Simulation summary

compound  space group  case  experiment  theory  atomic volume [Å^3/atom]
Na2Ce2Br7  Imm2  -  -  r²SCAN+U  29.4
MnSnF6  P-1, No. 2  -  MnSnF6 (R-3): volume 14.93 Å³/atom (diffraction)  MACE-MPA-0 (machine-learned potential)  16.6
Pd3C  R-3c, No. 167  -  -  r2SCAN meta-GGA  13.2
RuPoBr6  Cm, No. 8  -  -  r²SCAN+rVV10  31.6
MgHf2Au3  P4/mmm, No. 123  P = 5 GPa  -  DFT (PBEsol)  17.6
ε-TaN  P-62m, No. 189  P = 8 GPa  TaN (P-62m) at ambient pressure: volume 11.34 Å³/atom (diffraction)  r2SCAN meta-GGA  11.1
GexTi1−xO2 (x = 0.619)  P4_2/mnm, No. 136  substitutionally disordered alloy  -  r2SCAN meta-GGA  9.7
antiperovskite Tb3InN  -  -  volume 22.29 Å³/atom (diffraction)  r2SCAN meta-GGA  22.5
Hf3ScTi4P4  I4mm, No. 107  -  -  MACE-MPA-0 (machine-learned potential)  16.1
Ti2RhPt  P4/mmm, No. 123  -  -  r2SCAN meta-GGA  15.1
In5N2Sb3  Imm2, No. 44  -  -  r2SCAN meta-GGA  23.6
ordered Hf0.5Ti1.5N  Imma, No. 74  -  -  PET-MAD-S 1.6 (machine-learned potential)  13.1
ZrO(NO3)2  P2_1/c, No. 14  -  -  r²SCAN+rVV10  12.3
MoMnAlC  P-3m1, No. 164  -  -  r2SCAN meta-GGA  12.3
SrPd7  P6_3/mmc, No. 194  -  -  r2SCAN meta-GGA  16.5
LaY2Al9  R-3m, No. 166  -  -  r2SCAN meta-GGA  19.9
Tl2AgMnBr6  R-3  -  -  r²SCAN+U+rVV10  28.9
Rb6Ba4Cu12Se13  Im-3, No. 204  -  volume 25.77 Å³/atom (273 K, diffraction)  r²SCAN+rVV10  25.1
YNiAl6  P4/mmm, No. 123  -  -  r2SCAN meta-GGA  17.8
AgGaAl2  R-3m, No. 166  -  -  r²SCAN+rVV10  16.4
Zr2CoGa  P2_1/m, No. 11  -  -  r2SCAN meta-GGA  17.9
Ga3Sn2  R-3m, No. 166  -  -  MACE-MPA-0 (machine-learned potential)  23.3
C26H26BrN3O3  P1, No. 1  -  -  r²SCAN+rVV10  9.7
Ba2RhPdIn6  Immm, No. 71  -  -  r2SCAN meta-GGA  28.1